r2SCAN+rVV10 predicts that Sr$_{3}$InO [P6$_{3}$/mmc, No. 194] has a site moments (In) of 0.29 μB. r2SCAN predicts that NbRuAu [Cmcm] has a nearest neighbours (Nb–Ru) of 2.69 Å and a nearest neighbours (Au–Au) of 2.76 Å. r2SCAN+SOC gives ruthenium(III) bromide [Pmmn, No. 59] (remark: The undoped crystal's own electrons and holes change the coefficient by 10 μV/K or more up to 10²⁰ per cm³ at 300 K, up to 10²¹ at 600 K and up to 10²¹ at 900 K, and the second set's often at heavier doping and lower temperature too. Those values, of which some even have their sign reversed, hang on the gap, and on giving electrons and holes the same relaxation time. r2SCAN usually makes a gap too narrow. HSE06 gives these bands a gap of 1.11 eV; The holes are so heavy that they may hop rather than move in bands, which the calculation assumes) a undoped Seebeck coefficient (300 K) of -188 μV/K, a undoped Seebeck coefficient (600 K) of -118 μV/K and a undoped Seebeck coefficient (900 K) of -93 μV/K. r2SCAN+rVV10 gives UTe4Br5 [P-1, #2] a volume of 35.2 Å³ per atom. In experiments on UTe4Br5 (P-1), the volume is 35.16 Å³/atom (diffraction). r2SCAN+rVV10 predicts that a-Se$_{75}$Ge$_{17}$As$_{8}$ (remark: a learned potential made the glass) has a mean Born charge (As) of 1.64 e, a mean Born charge (Ge) of 2.39 e and a mean Born charge (Se) of -0.72 e. r2SCAN+rVV10 gives C24H20O10S2 [P-1] an electron density of states mass of 8.0 m_e, an effective density of conduction states at 300 K of 5.7e+20 per cm³, a distance to the next conduction band of 0.02 eV, a hole mass of 36 m_e, a hole density of states mass of 15 m_e and an effective density of valence states at 300 K of 1.4e+21 per cm³. HSE06 gives the (010) surface plane of Cs$_{2}$PdBi$_{2}$ [Cmcm, No. 63] (film thickness 15.1 Å) a surface electron affinity of 1.66 eV. AM05 predicts that rocksalt lead telluride has an elastic constant C33 of 118 GPa, an elastic constant C44 of 14.9 GPa and an elastic constant C66 of 14.9 GPa. Experiment gives it a C44 of 13.4 GPa (300 K). r2SCAN predicts that SrIn$_{6}$Sn$_{2}$ [P$\bar{3}$m1, No. 164] has an interband ε2 (3 eV) of 7.9 and an interband ε2 (5 eV) of 2.4. r2SCAN predicts that ZrIr$_{2}$Zn [P4/mmm, No. 123] has an interband ε2 (0.5 eV) of 41, an interband ε2 (0.75 eV) of 28, an interband ε2 (1 eV) of 20, an interband ε2 (1.25 eV) of 21, an interband ε2 (1.5 eV) of 20 and an interband ε2 (2 eV) of 28. r2SCAN with HSE06 band edges predicts that the point defect V$_{\mathrm{Bi}}$ in Ba$_{2}$Bi$_{2}$O$_{5}$ [P2$_{1}$/c, No. 14] (at the chemical potential limit most favorable to the defect) has a formation energy with Fermi level at valence band top (charge -3) of 6.50 eV. r2SCAN gives the (100) surface plane of polydymite (trinickel tetrasulfide) (Ni$_{2}$S$_{4}$-terminated, with Ni beneath) a work function of 5.62 eV. r2SCAN gives Mg8PtSn2 [Immm] an interband ε2 (3 eV) of 14 and an interband ε2 (5 eV) of 3.4. RPA@r2SCAN gives VCoGe [P6$_{3}$mc, No. 186] (remark: doubtful: it includes the strain energy of another functional's geometry) an energy relative to the P4/nmm structure of -326.5 meV/atom. HSE06+SOC gives mobile electrons in ordered Hg$_{0.25}$Cd$_{0.75}$S [Pmn2$_{1}$, No. 31] a highest power factor over relaxation time (300 K) of 1.6 ×10¹⁰ W/(m K² s), a highest power factor over relaxation time (600 K) of 4.3 ×10¹⁰ W/(m K² s) and a highest power factor over relaxation time (900 K) of 7.7 ×10¹⁰ W/(m K² s). r2SCAN+rVV10 with HSE06 band edges predicts that a film of monoclinic LaNbO$_{4}$(010) on orthorhombic HfGeTe$_{4}$(010) has a valence offset (film less substrate) of -3.00 eV and a conduction offset (film less substrate) of 1.61 eV. revTPSS predicts that IrNiCoCu [P3m1, No. 156] (remark: doubtful: it includes the strain energy of another functional's geometry) has a formation energy of 0.10 eV per atom. r2SCAN predicts that double perovskite Sr$_{2}$LuIrO$_{6}$ (temperature: 300 K) has a lattice thermal conductivity (a) of 3.7 W/(m K), a lattice thermal conductivity (b) of 3.9 W/(m K) and a lattice thermal conductivity (c) of 3.8 W/(m K). r2SCAN+rVV10 gives a film of tetragonal ZnSb$_{2}$O$_{6}$(100) on cubic RuGe(100) a work of separation of 2.11 J/m², a shortest distance across of 1.81 Å and an interface dipole of 1.47 eV. r2SCAN predicts that strontium molybdate [P2$_{1}$/c, No. 14] has a volume of 15.6 Å³ per atom. Measurements on SrMoO4 (I41/a) find a volume of 14.59 Å³/atom (diffraction). HSE06 gives NaInSeS [I2$_{1}$2$_{1}$2$_{1}$, No. 24] a calculated band gap of 2.67 eV. r2SCAN predicts that the (10$\bar{1}$0) surface plane of Na$_{3}$La$_{9}$O$_{3}$(BO$_{3}$)$_{8}$ [P$\bar{6}$2m, No. 189] (terminated by a half-occupied layer of O, with 2 La beneath, from the bulk band edges) has a surface ionization energy of 6.13 eV. r2SCAN gives Ag$_{4}$Bi$_{2}$O$_{5}$ [Pnna, No. 52] an elastic constant (C44) of 19.1 GPa, an elastic constant (C55) of 11.6 GPa and an elastic constant (C66) of 24.0 GPa. r2SCAN+U predicts that ZrVO4 [I41/a] has a field gradient Vzz (Zr) of 1.40 ×10²¹ V/m², a field gradient's asymmetry (Zr) of 0.00, a quadrupole coupling size (Zr) of 5.96 MHz, a highest NQR line (Zr) of 1.79 MHz, a field gradient Vzz (V) of -2.32 ×10²¹ V/m² and a field gradient's asymmetry (V) of 0.00. r2SCAN with HSE06 band edges gives the point defect Zr$_{\mathrm{Y}}$ in K-phase YSiO$_{2}$N [C2/c, No. 15] (4e (0, 0.01, 0.25), under optimal growth conditions for forming this defect) (remark: By its imaginary polar vibration the perfect crystal would distort at 0 K, and these numbers are for the undistorted form) a formation energy with Fermi level in mid gap of 0.35 eV. r2SCAN+U predicts that Rb$_{2}$Cu(CO$_{3}$)$_{2}$ [Fdd2, No. 43] has a largest spin moment within a sphere of 0.69 μB, a mean spin splitting in the top 1 eV of filled states of 0.018 eV, a mean spin splitting in the bottom 1 eV of empty states of 0.001 eV and a best other order less best altermagnet of 0.0 meV per magnetic atom. r2SCAN gives LiScBi [F-43m] a volume of 22.0 Å³ per atom. HSE06 predicts that KLiBeCl$_{4}$ [P2$_{1}$/m, No. 11] has a calculated least direct gap of 6.64 eV and a calculated band gap with spin-orbit coupling of 6.64 eV. r2SCAN+rVV10 gives the (11$\bar{2}$) surface plane of Co$_{7}$Pt$_{3}$ [C2/m, No. 12] a surface energy of 2.30 J/m². r2SCAN predicts that Ta$_{7}$Nb$_{2}$Rh$_{2}$ [P$\bar{1}$, No. 2] has a field gradient Vzz (Nb) of -4.52 ×10²¹ V/m², a field gradient's asymmetry (Nb) of 0.18, a quadrupole coupling size (Nb) of 35.0 MHz, a highest NQR line (Nb) of 5.81 MHz, a field gradient Vzz (Rh) of -1.36 ×10²¹ V/m² and a field gradient's asymmetry (Rh) of 0.83. r2SCAN gives CaC2-type LuC2 [I4/mmm] a unscreened plasma energy of free electrons of 7.44 eV, a least unscreened plasma energy over polarisations of 6.87 eV, a lowest plasmon of 3.42 eV, a width of clear window above plasmon of 0.53 eV, a plasmonic quality −ε1/ε2 at 633 nm of 12 and a sunlight absorbed by an opaque piece of 11 %. a learned potential gives a-Se$_{53.5}$Sb$_{19}$Ge$_{18}$Te$_{9.4}$ a density of 4.698 g/cm³, a number density of 31.241 atoms/nm³ and a mean coordination of 2.635.